{"compound": "FeRh2Pt5", "space_group": "Fmmm", "method": "r2SCAN + SOC", "spin magnetization μ₀M [T]": 0.71}
{"compound": "FeNi2", "space_group": "Cm", "experimental value": "FeNi2 (alloy, Fm-3m): saturation moment per atom = 1.444 μB (2 K, SQUID)", "method": "r2SCAN + SOC", "spin magnetization μ₀M [T]": 1.52}
{"compound": "Ti4TaCo", "space_group": "Cmmm", "method": "r2SCAN + SOC", "spin magnetization μ₀M [T]": 0.15}